Computed values

Within r²SCAN, tetragonal SmPtSi (I4<sub>1</sub>md, No. 109) is found to have a bulk modulus B<sub>0</sub> of 128 GPa.
Within r2SCAN+rVV10, monoclinic C<sub>6</sub>H<sub>18</sub>I<sub>4</sub>N<sub>2</sub>Pb (P2<sub>1</sub>/c, No. 14) is found to have a bulk modulus B<sub>0</sub> of 15 GPa.
Within r²SCAN, tetragonal Mn<sub>31</sub>CrN<sub>32</sub> (I4/mmm, No. 139) is found to have a bulk modulus B<sub>0</sub> of 206 GPa.
Within r²SCAN, tetragonal ScZr<sub>4</sub>Zn<sub>5</sub> (P4/mmm, No. 123) is found to have a bulk modulus B<sub>0</sub> of 107 GPa.
Within r2SCAN+rVV10, C18H20Au2N8 (P-1) is found to have a bulk modulus B<sub>0</sub> of 16 GPa.
Ag2HgSnTe4 (I-4) was studied in r2SCAN+rVV10, where its bulk modulus B<sub>0</sub> equals 44 GPa.
In2V2O7 (C2/m) was studied in r2SCAN+U, where its bulk modulus B<sub>0</sub> equals 133 GPa.
Within r²SCAN, monoclinic Ti<sub>2</sub>Nb<sub>3</sub>Zn<sub>2</sub> (C2/m, No. 12) is found to have a bulk modulus B<sub>0</sub> of 132 GPa.
Within r²SCAN, tetragonal Co<sub>4</sub>RuGa<sub>5</sub> (P4/mmm, No. 123) is found to have a bulk modulus B<sub>0</sub> of 179 GPa.
Within r2SCAN+U, monoclinic InMoO<sub>4</sub> (C2/c, No. 15) is found to have a bulk modulus B<sub>0</sub> of 162 GPa.
tetragonal Ba<sub>2</sub>Pd<sub>4</sub>Ga<sub>3</sub>Si (P-4m2, No. 115) was studied in r²SCAN, where its bulk modulus B<sub>0</sub> equals 69 GPa.
Within r²SCAN, monoclinic Gd<sub>2</sub>W<sub>2</sub>O<sub>9</sub> (P2<sub>1</sub>/c, No. 14) is found to have a bulk modulus B<sub>0</sub> of 132 GPa.
Within r2SCAN+rVV10, rhombohedral MgWN<sub>2</sub> (R3m, No. 160) is found to have a bulk modulus B<sub>0</sub> of 279 GPa.
Within GGA-PBEsol, cubic CaYAuSn (F-43m, No. 216) is found to have a bulk modulus B<sub>0</sub> of 66 GPa.
Within r²SCAN, orthorhombic TlLa<sub>3</sub>O<sub>6</sub> (Cmc2<sub>1</sub>, No. 36) is found to have a bulk modulus B<sub>0</sub> of 115 GPa.
Within r²SCAN, hexagonal YPd<sub>3</sub>Zn<sub>2</sub> (P6<sub>3</sub>/mmc, No. 194) is found to have a bulk modulus B<sub>0</sub> of 121 GPa.
CrB-type TaB was studied in r²SCAN, where its bulk modulus B<sub>0</sub> equals 301 GPa. Experimentally, it has a bulk modulus of 302 GPa (compression measurement).
Within r²SCAN, orthorhombic MgTi<sub>3</sub>Zn<sub>4</sub> (Pmmm, No. 47) is found to have a bulk modulus B<sub>0</sub> of 102 GPa.
hexagonal RuAl<sub>6</sub>Ge<sub>2</sub> (P-62m, No. 189) was studied in r²SCAN, where its bulk modulus B<sub>0</sub> equals 96 GPa.
monoclinic NaTlSeS<sub>2</sub> (Cc, No. 9) was studied in r²SCAN, where its bulk modulus B<sub>0</sub> equals 19 GPa.
Within r²SCAN, monoclinic SrAlB<sub>3</sub>O<sub>6</sub>F<sub>2</sub> (P2<sub>1</sub>/c, No. 14) is found to have a bulk modulus B<sub>0</sub> of 64 GPa.
tetragonal CrPt<sub>12</sub>Cu<sub>3</sub> (P4/mmm, No. 123) was studied in r²SCAN, where its bulk modulus B<sub>0</sub> equals 243 GPa.
rhombohedral Y<sub>4</sub>Cu<sub>2</sub>ZnAl (R-3m, No. 166) was studied in r²SCAN, where its bulk modulus B<sub>0</sub> equals 69 GPa.
orthorhombic La<sub>2</sub>Ni<sub>4</sub>Zn<sub>5</sub> (Fmmm, No. 69) was studied in r²SCAN, where its bulk modulus B<sub>0</sub> equals 98 GPa.